First-principles data

r2SCAN+U gives the (2 1 1) cubic CaFe3Ti4O12 surface in Im-3 (O termination above O and Fe2Ti2O2 and, on the other side, O termination above O and O) a mean surface energy γ of 1.50 J/m2, an offset of the empty surface band minimum below the bulk CBM of 0.32 eV and a mean tensile surface stress averaged over in-plane directions of 0.0 N/m. r2SCAN meta-GGA predicts that hexagonal NbCrB4 in P6/mmm has an average Bader volume per Nb atom of 11.3 Å3, an average Bader volume per Cr atom of 8.5 Å3 and an average Bader volume per B atom of 8.0 Å3. r2SCAN meta-GGA predicts that CoPt2Al4 in R-3m has a density of 9.04 g/cm³, a signed distance to the hull of all other phases (positive above) of 1 meV per atom, an E_coh per atom of 5.27 eV per atom and an electronic density of states at the Fermi level N(EF) of 0.18 per eV per atom. DFT (PBEsol) predicts that orthorhombic In2Ga2AlAs5 in Imm2 has an E_form of -0.28 eV per atom. r2SCAN+rVV10 gives the (102) surface of Mg2TeS in I-42d a valence band maximum below the vacuum level of 6.02 eV. DFT (PBEsol) gives BaCaAu2Bi2 in C2/m a volume per atom of 28.4 Å3/atom. In the lab, CaMg(CO3)2 (R-3) shows a bulk modulus of 94 GPa (single crystal, single-crystal X-ray compression). r2SCAN+rVV10 predicts that dolomite CaMg(CO3)2 in R-3 has an incompressibility of 103 GPa. r2SCAN meta-GGA predicts that orthorhombic Sr2Pd6AsTe in Pmmn has an average Bader volume per Sr atom of 19.1 Å3, an average Bader volume per Pd atom of 22.0 Å3, an average Bader volume per As atom of 18.8 Å3 and an average Bader volume per Te atom of 26.4 Å3. r2SCAN+rVV10 predicts that the orthorhombic NiSi (111)/SnSe (100) [Pnma] interface has a shortest interfacial contact distance of 2.37 angstrom and an interface dipole potential step ΔV of 0.517 eV. r2SCAN meta-GGA predicts that monoclinic NaTl(SO4)2 in C2/m has an electron effective mass along [010] of 0.62 mₑ, an electron m* (∥ a) of 1.9 mₑ and an electron effective mass along the c axis of 5.1 mₑ. DFT (PBEsol) gives triclinic magnesium pyrovanadate in P-1 ([100] axis strained uniaxially by +1.6%) a softest optical mode frequency at q = 0 (negative if unstable) of 63.75 cm⁻¹, an average high-frequency dielectric constant of 4.060 and a long-wavelength refractive index n∞ averaged over polarisation directions of 2.015. r2SCAN+rVV10 predicts that monoclinic Ba3Ag2S4 in C2/m has an RMS atomic displacement (S, a axis, 298 K) of 0.103 angstrom, a square root of the b-axis mean-square displacement of S at 298 K of 0.104 angstrom and a root-mean-square displacement of sulfur along the c axis at 298 K of 0.102 angstrom.